First-principles data

Task: estimate the r2SCAN meta-GGA result for Rb2K3IrO6 (space group C2/m).
Answer: formation energy -1.31 eV per atom

Task: estimate the r2SCAN meta-GGA result for B4Nb3Ti (space group Pmm2).
Answer: formation energy -0.87 eV per atom

Q: What does r2SCAN meta-GGA give for Remeika phase La3Ru4Sn13 (111) (terminated by 3 Sn over 3 Sn)?
A: The WF is 4.15 eV.

Task: estimate the r2SCAN+U result for Co2O3 (cobalt(III) oxide) (space group Pbcn).
Answer: rate of change of the band gap with pressure 6.6 meV/GPa, computed dE_g/d ln V -1.84 eV, computed direct band gap deformation potential ∂Eg,dir/∂ln V -1.85 eV and B 279 GPa

Task: estimate the r2SCAN+rVV10 result for C5H12BaCl2O11P2 (space group C2/m).
Answer: formation energy -1.18 eV per atom

Q: What does r2SCAN with HSE06 band edges give for As on S's site in marcasite FeS2 (space group Pnnm) (in the growth that favours it most) (remark: further charges may be stable)?
A: The energy of formation for net charge 0 with the electron chemical potential at the VBM is 1.58 eV and the energy of formation for net charge -1 with the electron chemical potential at the VBM is 1.61 eV.

Task: estimate the r2SCAN meta-GGA result for double perovskite Ca2FeMoO6.
Answer: density 4.76 g/cc, energy relative to the most stable decomposition products 11 meV/atom, cohesive energy Ec 5.73 eV per atom and density of states at the Fermi energy 0.21 per eV per atom

Q: What does r2SCAN+rVV10 give for hexagonal Pd2Si(11-21) on a tetragonal CuGaTe2(110) substrate?
A: The shortest nearest-neighbor distance across the interface is 2.37 Å and the interface dipole potential is 0.53 eV.

Task: estimate the HSE06 hybrid DFT result for O4PaRb2 (space group I4/mmm).
Answer: computed band gap 0.61 eV

Q: What does r2SCAN+rVV10 with HSE06 band edges give for a vertical ZrSSe/WSSe heterostructure of monolayers (remark: this method failed a lab check: barrier for holes)?
A: The valence band step from ZrSSe to WSSe is 1.047 eV.

Q: What does HSE06 hybrid DFT give for CsF4RbSr (space group I4mm)?
A: The computed band gap is 7.54 eV.

Q: What does r2SCAN+U give for BiCuO6Te (space group P42nm)?
A: The mean Bader charge on bismuth atoms is 2.33 e, the mean Bader charge on copper atoms is 1.33 e, the mean Bader charge on tellurium atoms is 3.37 e and the mean Bader charge on oxygen atoms is -1.17 e.

Q: What does r2SCAN+U give for Ba3Fe4HgO32S8 (space group P-3)?
A: The formation energy is -1.90 eV per atom.

Q: What does r2SCAN and r2SCAN+rVV10 give for Ba2Bi2Mg (space group Cmc21)?
A: The highest longitudinal-optic (LO) polar mode frequency is 229 1/cm.

Task: estimate the r2SCAN+rVV10 result for Si0.58Mg0.27Zr0.15O1.73 glass (remark: a learned potential made the glass).
Answer: density 3.011 g/cc, Young's modulus 89.8 GPa, mean number of nearest neighbours around a cation 4.53, average bond length d_avg 1.838 Å and ΔEf -3.08 eV per atom

Task: estimate the r2SCAN meta-GGA result for Cu2SO4 (copper(I) sulfate) (space group C2/c) (temp. 300 K).
Answer: frequency at 50% cumulative lattice thermal conductivity for 100 nm grains 52 1/cm and frequency at 90% cumulative lattice thermal conductivity for 100 nm grains 270 1/cm

Task: estimate the r2SCAN meta-GGA result for YBe2B4O8(BO3) (space group Pna21).
Answer: C11 188 GPa, C12 73.0 GPa, C13 86.8 GPa, C22 266 GPa, C23 52.9 GPa and C33 171 GPa

Task: estimate the TM result for As10Te3 (space group R-3m) (P = 6 GPa) (remark: doubtful).
Answer: density of states N(E) averaged over approximately EF ± 0.4 eV 0.233 states/eV per atom

Task: estimate the DFT (PBEsol) result for post-perovskite MgGeO3 (space group Cmcm).
Answer: atomic volume 9.2 Å^3/atom
As measured, MgGeO3 (C2/c) has a volume of 10.88 Å³/atom (293 K, diffraction).

Task: estimate the r2SCAN with HSE06 band edges result for Cu deposited on Ge(111).
Answer: Ec − EF at the interface 0.564 eV and EF − Ev at the interface 0.0882 eV
Experiment gives Cu on Ge a Schottky barrier for electrons of 0.5 eV (300 K, n-type; average where reported values spread).

Task: estimate the HSE06 hybrid DFT result for AgBr2Cs (space group Cmcm).
Answer: computed band gap 3.32 eV

Q: What does r2SCAN meta-GGA give for ordered Hg0.6Zn0.4Se (space group Cm) (ε_[100] = +1%, uniaxial)?
A: The atomic volume is 26.7 Å^3/atom.

Q: What does r2SCAN meta-GGA give for amorphous HfO2 covered by crystalline MoNi, with 7 interfacial O atoms per nm² (remark: a learned potential made the glass)?
A: The work function of the separated electrode is 5.553 eV and the W_sep (unrelaxed) is 2.730 J/m².

Task: estimate the r2SCAN meta-GGA result for BaCu2 (space group P6/mmm).
Answer: (ρλ)_max (worst transport axis) 22.1 ×10⁻¹⁶ Ω m²